Simulation summary

DFT-PBEsol predicts that cubic Sc2CoNi3Sn2 (Pn-3m, No. 224) has a maximum atomic magnetic moment μ_max of 0.78 μB, a μ_0M_s of 0.00 T, a modulus of the electron spin polarization P(EF) of 0.0 % and a ferromagnetic stabilization energy relative to the lowest competing magnetic order of -26 meV per magnetic atom.
DFT-r2SCAN gives rhombohedral Li2GdPt2As2 (R-3m, No. 166) a density ρ of 9.28 g/cm^3, a cohesive energy of 4.47 eV atom⁻¹ and a density of states at the Fermi energy of 0.17 per eV per atom.
As measured, ZnSe0.5Te0.5 (alloy, F-43m) at ambient pressure has a band gap of 2.12 eV. LAK gives tetragonal ordered ZnSe0.5Te0.5 (P-4m2, No. 115) (at 2 GPa) a calculated minimum direct band gap of 1.943 eV.
DFT-PBEsol gives L12 ScAl3 (Pm-3m) (at 15 GPa) a calculated energy gap of 0.00 eV.
Measurements on AuIn2 (Fm-3m) find a volume of 22.91 Å³/atom (diffraction). PBE+SOC gives AuIn2 (Fm-3m) an average volume per atom of 24.8 Å3/atom.
DFT-PBEsol predicts that hexagonal SrCaCuH6 (P6_3mc, No. 186) has a magnetic moment of 0.00 μB per atom.
DFT-r2SCAN predicts that tetragonal Hf2Ta4Pd (I4/mmm, No. 139) has a heat of formation of -0.19 eV atom⁻¹.
DFT-r2SCAN predicts that cubic Mn8Ni3Zn5 (Pm-3m, No. 221) has a maximum atomic magnetic moment μ_max of 3.73 μB, a μ_0M_s of 1.74 T, a modulus of the electron spin polarization P(EF) of 18 % and a ferromagnetic stabilization energy relative to the lowest competing magnetic order of 23 meV per magnetic atom.
DFT-PBEsol predicts that rhombohedral Mg2Ni3N (R-3m, No. 166) has a minimum optical phonon frequency ω_min at the Γ point (imaginary modes negative) of -317.6 cm^-1.
DFT-PBEsol gives cubic antiperovskite La3AlN a heat of formation of -0.79 eV atom⁻¹.
DFT-r2SCAN predicts that CePt2Al3 (P6/mmm) has a maximum atomic magnetic moment μ_max of 0.80 μB, a μ_0M_s of 0.00 T, a modulus of the electron spin polarization P(EF) of 0.0 % and a ferromagnetic stabilization energy relative to the lowest competing magnetic order of -8 meV per magnetic atom.
HSE06@PBE predicts that trigonal Zn6S5Se (P3m1, No. 156) (+1.5% biaxial strain in the (0001) plane) has a calculated energy gap of 2.72 eV.